In the lab, CdSiAs2 (I-42d) shows a band gap of 1.55 eV (chalcopyrite, 298 K, direct). According to evGW0, chalcopyrite cadmium silicon diarsenide (geometry: r2SCAN) has a calculated VBM–CBM gap of 1.55 eV. At the DFT-HSE06 level, O12 Sm6 Tc1 [R-3] (remark: 4f levels left out) shows a calculated minimum direct band gap of 1.62 eV. According to DFT-HSE06, C22H12S4 [C2/c] has a calculated VBM–CBM gap of 2.07 eV. Experimentally, La2Zr2O7 (Fd-3m) has a bulk modulus of 168 GPa (powder, synchrotron XRD in a diamond anvil cell). At the DFT-r2SCAN level, lanthanum zirconium oxide pyrochlore shows a B0 of 170 GPa. According to r2SCAN+rVV10, Bi2 Ca1 Cs2 Mg1 [P-4m2] has an in-plane (ab) electron effective mass of 0.14 m_e and an electron mass parallel to the c-axis of 0.21 m_e. According to DFT-r2SCAN, Ag3Au3Ga2 [Cmcm] has a density of states at the Fermi level of 0.27 per eV per atom. Measurements on Ge1 Hf2 (I4/mcm) find a resistivity of 40 μΩ cm (polycrystal, 293 K, four-probe). According to DFT-r2SCAN, Ge1 Hf2 [I4/mcm] has an electrical resistivity at 300 K of 23.0 μΩ·cm. Measurements on B1 Co3 O5 (Pbam) find a volume of 9.17 Å³/atom (diffraction). At the DFT-PBEsol level, B1 Co3 O5 [Pbam] (compare: mixture) shows a V0 (PBEsol) of 8.73 A^3/atom, an E_form at the PBEsol level of -1.268 eV/atom and a largest atomic magnetic moment calculated with the PBEsol functional of 2.26 μ_B. When CdSe0.8Te0.2 (alloy, P63mc) is measured, the band gap is 1.56 eV (film, optical absorption). According to DFT-r2SCAN, Cd5Se4Te [R3m] has a calculated direct band gap of 0.466 eV. In experiments on the interface of PbTe with CdTe, the valence band offset is 0.135 eV (in size, (111) face, PbTe on CdTe(111)B, photoemission) and the conduction band offset is 1.145 eV (in size, (111) face, PbTe on CdTe(111)B, photoemission). According to r2SCAN+rVV10 with dielectric-dependent hybrid r2SCAN band edges, PbTe(111) on top of CdTe(111)B, coincidence cell 3 (remark: this method missed its lab check) has a barrier height for holes going from PbTe to CdTe of 0.35 eV and a barrier height for electrons going from CdTe to PbTe of -0.86 eV. At the DFT-r2SCAN level, LaPtAg [Pnma] (remark: metallic, and in good metals electrons carry most of the heat) shows a K/μ of 3.11, a compressional wave velocity of 3.51 km s⁻¹, a transverse sound velocity of 1.67 km s⁻¹, a Debye velocity of 1.87 km s⁻¹, a Debye temperature of 197 K and a κL,min of 0.48 W/mK. At the DFT-r2SCAN level, Ba1 In1 Pd1 Si2 [I4mm] shows a mean Bader basin volume V_Bader of Ba of 25.3 Å3, a mean Bader basin volume V_Bader of Pd of 22.7 Å3, a mean Bader basin volume V_Bader of In of 23.5 Å3 and a mean Bader basin volume V_Bader of Si of 20.5 Å3. At the r2SCAN+rVV10 with HSE06 band edges level, Zn vacancy in defect chalcopyrite ZnGa2Te4 [I-4] (in the growth that favours it most) shows a ΔHf (EF = E_VBM + Eg/2) of 0.43 eV. At the DFT-r2SCAN level, La1 Mg3 Pd2 [P6/mmm] shows an energy width ΔE of the hyperbolic window of 0.00 eV and an average interband contribution to Im(ε) in the 800–2500 nm range of 46. At the DFT-r2SCAN level, Cu1 Ga1 La1 Ni1 Sn1 [P4/nmm] shows a lightness in the CIE L*a*b* color space of 74, a CIELAB a* of 7, a CIELAB b* of 3 and a CIELAB chroma C* of 7. At the r2SCAN+D3(BJ) level, C2H4N4 [Cc] (remark: doubtful) shows an average electron effective mass of 9.17 m_e. At the r2SCAN with spin–orbit coupling level, hole carriers in As2 Ba2 Ge1 [P21/c] (remark: The undoped crystal's own electrons and holes change the coefficient by 10 μV/K or more up to 10¹⁸ per cm³ at 600 K and up to 10¹⁹ at 900 K, and the second set's often at heavier doping and lower temperature too. Those values, of which some even have their sign reversed, hang on the gap, and on giving electrons and holes the same relaxation time. r2SCAN usually makes a gap too narrow. HSE06 gives these bands a gap of 0.91 eV) shows a maximum power factor per unit relaxation time (PF/τ) for Seebeck magnitudes ≥ 100 μV/K at 300 K of 4.3 ×10¹⁰ W/(m K² s). According to DFT-r2SCAN, Ag1 O4 Te1 [Pca21] has a ΔE to next VB (same spin) of 0.02 eV. According to r2SCAN+rVV10, a Co2MnGe(100)/rhombohedral CuAlO2(01-12) stack has a shortest interfacial contact distance of 1.95 Å and an interface dipole potential of 0.24 eV. According to r2SCAN+U+rVV10, I6 K1 Sb1 V1 [P312] has an electric field gradient Vzz at K of -0.46 ×10²¹ V/m², an electric field gradient asymmetry η at the potassium nucleus of 0.00, a K NQCC (absolute value) of 0.673 MHz, a highest-frequency K NQR line of 0.336 MHz, an electric field gradient Vzz at V of 0.101 ×10²¹ V/m² and an electric field gradient asymmetry η at the vanadium nucleus of 0.03. At the DFT-r2SCAN level, β-gallium oxide hydroxide (T = 300 K) shows an intragrain lattice thermal conductivity along a for a grain size of 100 nm of 12 W/mK, a b-axis κph within one 100 nm crystallite of 6.4 W/mK and an intragranular κ_lat along the c axis (grain size 100 nm) of 7.0 W/mK. At the DFT-r2SCAN level, Na4Al3Ta(PO4)6 [P1] shows an atomisation energy per atom including spin-orbit effects of 5.64 eV/atom. At the DFT-r2SCAN level, Ir2 Ru1 W1 [Cmcm] shows a N(EF) including spin-orbit coupling of 0.39 per eV per atom and an atomisation energy per atom including spin-orbit effects of 6.98 eV/atom. According to DFT-r2SCAN, bismuth oxysulphide [Pnnm] has a net spin moment of 0.00 μB per atom. When Si3N4 (c (cubic), Fd-3m) is measured, the band gap is 4.8 eV. At the MS1 level, beta-trisilicon tetranitride [P63/m] shows a calculated direct band gap of 5.207 eV. According to CHGNet 0.3.0 (machine-learned potential), CrB-type yttrium monosilicide (uniaxial strain ∥ [010]: -1.5%) has an energy relative to the unstrained structure of 0.876 meV/atom and a tension-positive uniaxial stress of -0.807 GPa. According to DFT-HSE06, a H_i center in ordered Mg0.5Hg0.25Zn0.25Se [I-42m] has a (1+/1-) charge transition level above the VBM of 1.89 eV and a (1+/1-) charge transition level below the CBM of 0.25 eV. At the DFT-r2SCAN level, Sc1 Y5 [P-62m] shows an interband contribution to ε2 at 0.5 eV of 25, an interband contribution to ε2 at 0.75 eV of 29, an interband contribution to ε2 at 1 eV of 28, an interband contribution to ε2 at 1.25 eV of 24, an interband contribution to ε2 at 1.5 eV of 21 and an interband contribution to ε2 at 2 eV of 20. According to DFT-r2SCAN, Nb1 Si10 W4 [I4/mmm] has a real dielectric function ε1(633 nm) of 23 and an imaginary dielectric function ε2(633 nm) of 7.9. At the DFT-PBEsol level, a (310) slab of Li1 P15 Tb16 [Im-3m] shows a γ_surf of 1.07 J m⁻². According to DFT-r2SCAN, Cu2AuSn [Ama2] has a ⟨q_Bader⟩(Cu) of 0.07 e, a ⟨q_Bader⟩(Au) of -0.63 e and a ⟨q_Bader⟩(Sn) of 0.49 e. According to DFT-r2SCAN, Co1 Fe6 Pd1 [R-3m] has a partial DOS of Fe 3d states at EF per eV and Fe atom of 0.26, a partial DOS of Co 3d states at EF per eV and Co atom of 0.34 and a partial DOS of Pd 4d states at EF per eV and Pd atom of 0.14.